Computed values

At the r2SCAN+rVV10 level, Hg3Cs2Po4 [C222, no. 21] shows a bulk modulus of 19 GPa.
According to r²SCAN, HgPbCs2F6 [Fm-3m, no. 225] has a bulk modulus of 15 GPa.
According to MACE-MPA-0 (machine-learned potential), Sn2Cu3Ni3 [P-6m2, no. 187] has a bulk modulus of 129 GPa.
According to PET-OMAD-S (machine-learned potential), Ta3V [Fm-3m] has a bulk modulus of 171 GPa.
According to GGA-PBEsol, ZrSiO4 [I41/amd] (at 5 GPa) has a bulk modulus of 245 GPa. In experiments on ZrSiO4 (zircon, I41/amd) at ambient pressure, the bulk modulus is 223.9 GPa (298 K, adiabatic).
At the GGA-PBEsol level, MoTiC [I4_1md, no. 109] shows a bulk modulus of 210 GPa.
At the r²SCAN level, AlCuTi [Amm2, no. 38] shows a bulk modulus of 132 GPa.
At the r²SCAN level, Zr2HfN3 [P-3m1, no. 164] shows a bulk modulus of 267 GPa.
At the PET-OMAD-S (machine-learned potential) level, CdZnS2 [P-4m2] shows a bulk modulus of 67 GPa.
According to r2SCAN+rVV10, SnSe2 [R-3m] has a bulk modulus of 31 GPa.
At the PET-OMAD-S (machine-learned potential) level, rock-salt SnSe [Fm-3m] shows a bulk modulus of 57 GPa. As measured, SnSe (alpha-SnSe, GeS type, orthorhombic Pnma) has a bulk modulus of 31.1 GPa (synchrotron powder XRD in DAC).
According to GGA-PBE, TiCrB3 [Cmcm] has a bulk modulus of 271 GPa.
At the PET-OMAD-S (machine-learned potential) level, Y4PS3 [Pm-3m] shows a bulk modulus of 91 GPa.
According to GGA-PBEsol, lutetium (Lu) [P6_3/mmc, no. 194] has a bulk modulus of 51 GPa. When Lu (P63/mmc) is measured, the bulk modulus is 47.6 GPa (hcp).
At the PET-OMAD-S (machine-learned potential) level, GaAlBa [P-6m2, no. 187] shows a bulk modulus of 35 GPa.
At the GGA-PBEsol level, ordered Na0.75Li0.25F [Pm-3m, no. 221] shows a bulk modulus of 54 GPa.
According to r2SCAN+rVV10, SrIn2Ta2O7 [C2/m] has a bulk modulus of 86 GPa.
At the PET-OMAD-S (machine-learned potential) level, TaW7 [Pm-3, no. 200] shows a bulk modulus of 286 GPa.
According to PET-OMAD-S (machine-learned potential), zinc oxide (ZnO) has a bulk modulus of 143 GPa. As measured, ZnO (P63mc) has a bulk modulus of 142.4 GPa (wurtzite).
According to GGA-PBEsol, zircon-type hafnium silicate (at 6 GPa) has a bulk modulus of 259 GPa.
According to EAM (force field), Al3Cu [P-3m1, no. 164] has a bulk modulus of 84 GPa.
According to GGA-PBEsol, cubic rubidium sulfide has a bulk modulus of 18 GPa.
At the r²SCAN level, CuLi4NBr2 [Immm, no. 71] shows a bulk modulus of 37 GPa.
At the PET-OMAD-S (machine-learned potential) level, GaBAs2 [P-4m2, no. 115] shows a bulk modulus of 92 GPa.
At the SevenNet-l3i5 (machine-learned potential) level, SnTiPbBaO6 [Ama2, no. 40] shows a bulk modulus of 49 GPa.
According to GGA-PBEsol, Hf3GeO8 [Immm] has a bulk modulus of 224 GPa.
According to r²SCAN, NiFeB2 [Amm2, no. 38] has a bulk modulus of 262 GPa.
According to SevenNet-l3i5 (machine-learned potential), magnesium germanium nitride (MgGeN2) [P3m1, no. 156] has a bulk modulus of 136 GPa.
At the PET-OMat-S (machine-learned potential) level, V2Ti3C2N3 [R3m, no. 160] shows a bulk modulus of 267 GPa.
At the r²SCAN level, Fe2YP2 [I4/mmm, no. 139] shows a bulk modulus of 111 GPa.
At the r²SCAN level, IrLuSe3 [Pnma, no. 62] shows a bulk modulus of 90 GPa.
At the GGA-PBEsol level, scheelite-type barium molybdate shows a bulk modulus of 63 GPa. Experimentally, it has a bulk modulus of 56 GPa (scheelite, high-pressure synchrotron powder X-ray diffraction).